First-principles data

formula & symmetry & system & method & remark & highest optical phonon frequency at Γ [cm^-1] & experimental value \\
\hline
intermetallic TaMoPt2 & Pmmm & - & PBEsol & without LO-TO splitting & 219 & - \\
Al4AsSbBi2 & P2/m & under 1.5 GPa pressure & r²SCAN & without LO-TO splitting & 283 & - \\
Ba2Pt2Pd2As3 (barium platinum palladium arsenide) & I-4m2 & - & PBEsol & without LO-TO splitting & 229 & - \\
FeCrO3 (iron chromium oxide) & R-3 & - & r²SCAN+U & without LO-TO splitting & 670 & - \\
TiSn2Se6 (titanium tin selenide) & C2/m & - & r²SCAN+rVV10 & without LO-TO splitting & 270 & - \\
BeCd2Te3 (beryllium cadmium telluride) & P3m1 & +1.2% biaxial strain parallel to (0001) & PBEsol & without LO-TO splitting & 470 & - \\
NbSi2 & Cmcm & - & HSE06 & without LO-TO splitting & 446 & - \\
Al4InSb3As2 & R3m & - & r²SCAN & without LO-TO splitting & 365 & - \\
Ni3In & P63/mmc & -2.4% uniaxial strain along [1-100] & PBEsol & without LO-TO splitting & 275 & - \\
C6H4BCl3N2Se & C2/m & at 3 GPa & PET-OMAD-S+D3(BJ) (machine-learned potential) & without LO-TO splitting & 3187 & - \\
Pb6Se3TeS2 & C2/m & - & PBEsol & without LO-TO splitting & 190 & - \\
TlCuZrS3 (thallium copper zirconium sulfide) & Cmcm & - & r²SCAN & without LO-TO splitting & 341 & - \\
Bi2FeO7Se2Cl3 & P2_1/m & - & r²SCAN+U+rVV10 & without LO-TO splitting & 817 & - \\
TiMnRhGe (titanium manganese rhodium germanide) & F-43m & -1.6% biaxial strain parallel to (001) & LDA & without LO-TO splitting & 284 & - \\
intermetallic HfTaIn4 & P4/mmm & -2% biaxial strain parallel to (001) & MACE-MPA-0 (machine-learned potential) & without LO-TO splitting & 172 & - \\
magnesium metaphosphate & C2/c & - & r²SCAN & without LO-TO splitting & 1285 & - \\
CrY6Si2S14 & P1 & - & r²SCAN & without LO-TO splitting & 565 & - \\
C12H8AuN5O3 & C2 & - & r²SCAN+D3(BJ)-ATM & without LO-TO splitting & 3220 & - \\
calcium peroxide & Pna2_1 & -3% biaxial strain parallel to (001) & PBEsol & without LO-TO splitting & 886 & - \\
GeSi7C2 & R3m & -3% biaxial strain in the (0001) plane, other dimensions held & r²SCAN & without LO-TO splitting & 784 & - \\
intermetallic NbMo3 & P4_2/mmc & - & PBEsol & without LO-TO splitting & 290 & - \\
intermetallic CaAgGaAl2 & I4mm & - & HSE06 & without LO-TO splitting & 267 & - \\
Ca2Ir4GaSi3 & P-4m2 & - & SevenNet-l3i5 (machine-learned potential) & without LO-TO splitting & 415 & - \\
C10H8N2S & P-1 & under 3 GPa pressure & rVV10 & without LO-TO splitting & 3175 & - \\
lithium magnesium borate & P-1 & - & PBEsol & without LO-TO splitting & 1258 & - \\
CrCu5 & P4/mmm & on the lattice of CrNi5 & PBEsol & without LO-TO splitting & 334 & - \\
BaMg2Sb2 (barium magnesium antimonide) & I4/mmm & - & r²SCAN+rVV10 & without LO-TO splitting & 271 & - \\
AuAgSe4 & P2/c & - & PET-OMAD-S (machine-learned potential) & without LO-TO splitting & 226 & - \\
copper indium sulfide & R3m & - & r²SCAN & has imaginary modes; without LO-TO splitting & 331 & CuInS2 (I-42d): highest zone-centre phonon 328 cm⁻¹ (infrared spectroscopy) \\
olivine-type MnCaSiO4 & - & - & r²SCAN+U & without LO-TO splitting & 938 & - \\
aluminum antimonate & P2/c & in the AlVO4 lattice & PBEsol & without LO-TO splitting & 901 & - \\
zinc-blende gallium nitride & - & under 12 GPa pressure & PET-OMat-S (machine-learned potential) & without LO-TO splitting & 563 & GaN (F-43m) at ambient pressure: highest zone-centre phonon 552 cm⁻¹ \\